DFT results

Pt3 Te4 (P-3m1) by r2SCAN+D4 → magnetization M 0.00 μB per atom
CoIrSi (P63/mmc) by PBEsol → DOS within ~0.2 eV of EF 0.672 states/eV per atom
Ni1 Pr1 Si2 (Cmcm), (150)-oriented surface, ISPIN = 1 by PBEsol → surface energy per unit area 1.58 J/m^2
pyrite-type PtSb2 (Pa-3) by PBE → mean atomic volume 23.5 Å3/atom; vs observed: volume = 22.28 Å³/atom (diffraction)
FePt (001) [P4/mmm] grown on SrWO4 (001) [I41/a] by r2SCAN+rVV10 (remark: this method failed a lab check: work of separation) → work of separation per unit area 1.22 J/m^2
Sr2Sb2O2Se3 (C2/m), electrons by r2SCAN+SOC (remark: The undoped crystal's own electrons and holes change the coefficient by 10 μV/K or more up to 10¹⁸ per cm³ at 900 K, and the second set's often at heavier doping and lower temperature too. Those values hang on the gap, and on giving electrons and holes the same relaxation time. r2SCAN usually makes a gap too narrow. HSE06 gives these bands a gap of 1.12 eV) → Seebeck coefficient (1e+18 cm⁻³ doping, 300 K) -475 μV K⁻¹, Seebeck coefficient (1e+19 cm⁻³ doping, 300 K) -284 μV K⁻¹, Seebeck coefficient (1e+20 cm⁻³ doping, 300 K) -130 μV K⁻¹, Seebeck coefficient (1e+21 cm⁻³ doping, 300 K) -39 μV K⁻¹
Ir7 Si6 Ti4 (Im-3m) by r2SCAN (remark: metallic, and in good metals electrons carry most of the heat) → bulk modulus divided by modulus of rigidity 2.19, speed of sound (longitudinal) 5.73 km s⁻¹, shear wave velocity 3.05 km s⁻¹, average elastic wave velocity vm 3.41 km s⁻¹, θD 417 K, theoretical minimum κL 1.1 W/(m·K)
Au2 Ba1 O4 (Pnma) by r2SCAN → mean atomic volume 17.9 Å3/atom; vs observed: Au2 Ba1 O4 (I41/a): volume = 15.14 Å³/atom (diffraction)
CsCuClBr (Cmcm) by PBEsol → static k value 7.0
La2 O5 Sc2 (Imma), (031)-oriented surface by r2SCAN+rVV10 → surface energy per unit area 1.45 J/m^2
Ag1 In3 P2 Te2 (P-4m2) by HSE06+SOC → intrinsic Seebeck coefficient at room temperature with DOS scattering -981 μV K⁻¹, intrinsic Seebeck coefficient at 600 K with DOS scattering -508 μV K⁻¹, intrinsic Seebeck coefficient at 900 K with DOS scattering -325 μV K⁻¹
Ag1 Al14 Zn1 (Amm2) by r2SCAN → D(EF) 0.36 per eV per atom
Al1 Fe1 Sc1 (Amm2), compare: elements by BEEF-vdW → E_f (BEEF-vdW) -0.396 eV/atom, BEEF-vdW ensemble standard deviation of the formation energy 0.042 eV/atom
delta-AuSn (P63/mmc), Pd substituting for Sn, 25% Pd by HSE06 → DOS within ~0.4 eV of EF 0.377 states/eV per atom
amorphous Ge37Sb14Se10Te39 by r2SCAN+rVV10 (remark: a learned potential made the glass) → harmonic specific heat at 100 K 0.192 kJ/(kg K), harmonic specific heat at 150 K 0.218 kJ/(kg K), harmonic specific heat at 200 K 0.229 kJ/(kg K), harmonic specific heat at 250 K 0.234 kJ/(kg K), harmonic specific heat at room temperature 0.238 kJ/(kg K), harmonic specific heat at 400 K 0.241 kJ/(kg K)
Mn1 Pd7 Sb2 (I4/mmm) by r2SCAN → μ0M 0.30 T, Fermi-level spin polarization 11 %